DFT results

[r2SCAN meta-GGA] rhombohedral perovskite LaNiO3 (10-14), O termination above LaNiO: local magnetic moment of the topmost Ni atoms = 0.88 μ_B
[r²SCAN with HSE06 band edges] rhombohedral perovskite AlLaO3, chlorine replacing oxygen (ClO), at the allowed chemical potentials that minimize its formation energy (remark: further charges may be stable): charge-state +1 formation energy (EF at the VB maximum) = -0.31 eV
[r²SCAN+rVV10] GaSbSe5Sr2 (space group Cmc21) (remark: without LO-TO splitting): ω_max(Γ) = 281 1/cm
[r²SCAN with HSE06 band edges] P4ON6 (space group Pnnm), interstitial Cu (remark: further charges may be stable): (+1/+2) double donor level above the valence band = 0.59 eV, (+1/+2) double donor level below the conduction band = 5.43 eV, (-1/+1) transition level above the valence band = 3.51 eV, (-1/+1) transition level below the conduction band = 2.51 eV
[r²SCAN with HSE06 band edges] Ag2Ga2S3Se (space group C2), gallium antisite on the silver site (GaAg), at the allowed chemical potentials that minimize its formation energy: charge-state +2 formation energy (EF at the VB maximum) = -1.06 eV, charge-state 0 formation energy (EF at the VB maximum) = 1.48 eV
[r²SCAN+rVV10] Al2Br8CsRb (space group R-3): Rb NQCC (absolute value) = 0.773 MHz, maximum rubidium nuclear quadrupole resonance (NQR) frequency = 0.387 MHz, electric field gradient (EFG) Vzz at aluminum nuclei = -0.25 ×10²¹ V/m², EFG asymmetry parameter η at the Al site = 0.00, Al NQCC (absolute value) = 0.883 MHz, maximum aluminum nuclear quadrupole resonance (NQR) frequency = 0.265 MHz
[r²SCAN+rVV10 with independent particles and HSE06's gap, at long wavelengths] CuAu-I ordered InGaAs2 (space group P-4m2): Δn(ω→0) in the IPA = 0.016, independent-particle refractive index in the long-wavelength limit = 3.39
[r²SCAN+rVV10] AlInMnSe4 (space group I-4): bulk modulus K = 37 GPa
[HSE06 hybrid DFT] Fe3Pt (space group I4/mmm) (remark: doubtful: the run may have ended in a false, metastable or unconverged electronic or spin state): DOS within ~0.2 eV of EF = 0.435 states/eV per atom, electron spin polarization in an energy window around EF = -56.44 %, maximum local spin moment = 3.252 μ_B [observed: Fe3Pt (Pm-3m): ordered moment 2.7 μB (for Fe)]
[r2SCAN meta-GGA] orthorhombic BeN2Si (100) (space group Pna21), BeN2Si termination above BeN2Si, from the bulk band edges: surface electron affinity = 1.06 eV
[r2SCAN meta-GGA] MgCo2Ga2 (space group P4/mbm): partial DOS of Co 3d states at EF per eV and Co atom = 0.55, partial DOS of Ga 4s states at EF per eV and Ga atom = 0.012, partial DOS of Ga 4p states at EF per eV and Ga atom = 0.15
[r2SCAN meta-GGA] CrO8Sc2Te (space group Cmmm): ⟨V_Bader⟩(Sc) = 8.2 Å^3, ⟨V_Bader⟩(Cr) = 7.3 Å^3, ⟨V_Bader⟩(Te) = 8.6 Å^3, ⟨V_Bader⟩(O) = 12.9 Å^3
[r²SCAN with hybrid band edges] amorphous Al1O0.6N0.6 on monolayer MoS2 (remark: a learned potential made the glass; this method failed its lab check): conduction band discontinuity (Al1O0.6N0.6 relative to MoS2) = 1.846 eV, valence band discontinuity (hole barrier) = 0.762 eV
[r2SCAN meta-GGA] Pt2AgB (space group Cmcm): nearest-neighbour Pt–B distance = 2.18 Å, nearest-neighbour spacing d(Ag–Ag) = 2.80 Å
[r2SCAN meta-GGA] AlCo2Fe (space group P4/mmm): electric field gradient (EFG) Vzz at cobalt nuclei = -0.85 ×10²¹ V/m², EFG asymmetry parameter η at the Co site = 0.81, Co NQCC (absolute value) = 8.64 MHz, maximum cobalt nuclear quadrupole resonance (NQR) frequency = 1.72 MHz, electric field gradient (EFG) Vzz at iron nuclei = -1.38 ×10²¹ V/m², EFG asymmetry parameter η at the Fe site = 0.00
[HSE06 hybrid DFT] zincblende CSi, defect pair of phosphorus replacing silicon and the silicon vacancy (PSi–VSi) (remark: P_Si–v_Si(+1) can rearrange into a lower defect; P_Si–v_Si can rearrange into a lower defect; v_Si(+1) can rearrange into a lower defect; v_Si can rearrange into a lower defect): binding energy of the complex (Fermi level at the valence band maximum, positive means attraction) = 0.02 eV